First-principles data

Formula & Space group & Case & Method & Remark & Result & lab value \\
\hline
Na3TaBr2F6 & P-1 & - & r2SCAN+rVV10 & - & magnetic moment 0.00 μB per atom & - \\
InSe & Pnnm & (001) surface, 10.3 Å film & PBEsol+D3(BJ) & doubtful: it includes the strain energy of another functional's geometry & surface energy σ 0.77 J m-2 & - \\
CsCd$_{4}$As$_{2}$I$_{3}$ & C2 & - & HSE & - & computed E$_{g}$ 1.45 eV & - \\
MgCdAg$_{2}$ & P4/mmm & - & GGA-PBE & - & near-Fermi-level density of states (DOS, window half-width ≈ 0.4 eV) 0.273 states/eV per atom & - \\
pyrite FeS2 & Pa-3 & - & GGA-PBEsol & - & volumetric mass density 5.268 g cm⁻³; average distance from each atom to its closest neighbor 2.191 Å; a-axis lattice constant 5.328 Å; mean distance between the iron site and the 6 closest atoms 2.221 Å & density 5.02 g/cm³ (pyrite, specific gravity), a = 5.405 Å (pyrite) \\
Ni$_{2}$BO$_{4}$ & Fd$\bar{3}$m & - & r²SCAN & - & ΔE$_{f}$ -1.48 eV per atom & - \\
TiTaW$_{2}$ & P4/mmm & - & r²SCAN & - & lowest Γ-point phonon frequency excluding acoustic modes (imaginary reported as negative) 114.5 cm⁻¹; ρ$_{ab}$ (phonon-limited, 300 K) 14.25 uOhm cm; phonon-limited electrical resistivity ρ$_{c}$ at 300 K 13.28 uOhm cm; electron-phonon interaction constant lambda 0.795; conduction-electron mean free path at 300 K 4.078 nm & - \\
ZrPtGe & F$\bar{4}$3m & at 3 GPa & PET-OMAD-S (machine-learned potential) & - & volume per atom 18.9 Å³ per atom & ZrPtGe (Pnma) at ambient pressure: volume 16.91 Å³/atom (295 K, diffraction) \\
SrNiOsO$_{6}$ & P312 & - & r2SCAN+U & - & volume per atom 13.6 Å³ per atom & - \\
Y2O3 & Pbcn & - & r²SCAN & - & computed minimum direct energy gap 4.89 eV & Y2O3 (Ia-3): band gap 5.5 eV \\
Na$_{5}$Li$_{4}$Ta$_{3}$S$_{12}$ & I$\bar{4}$2m & - & HSE & - & ΔE$_{f}$ -1.27 eV per atom & - \\
Au$_{2}$InGa$_{2}$ & P6$_{3}$/mmc & - & r²SCAN & - & bulk modulus B$_{0}$ 91 GPa & - \\
HfTiC$_{2}$ & P4/nmm & - & r²SCAN & - & ΔE$_{f}$ -1.04 eV per atom & - \\
NiAs-type LaI & - & - & r²SCAN & - & volumetric mass density 6.58 g cm⁻³; decomposition energy ΔE$_{d}$ (compound minus competing phases) -7 meV per atom; crystal binding energy relative to isolated atoms 3.85 eV per atom; Fermi-level density of states 0.45 per eV per atom & - \\
CuCoMnF6 & P1 & - & r2SCAN+U & - & volumetric mass density 4.37 g cm⁻³; decomposition energy ΔE$_{d}$ (compound minus competing phases) 35 meV per atom & - \\
GePH & P2$_{1}$3 & - & r²SCAN & - & volumetric mass density 3.44 g cm⁻³; decomposition energy ΔE$_{d}$ (compound minus competing phases) 97 meV per atom; crystal binding energy relative to isolated atoms 3.13 eV per atom & - \\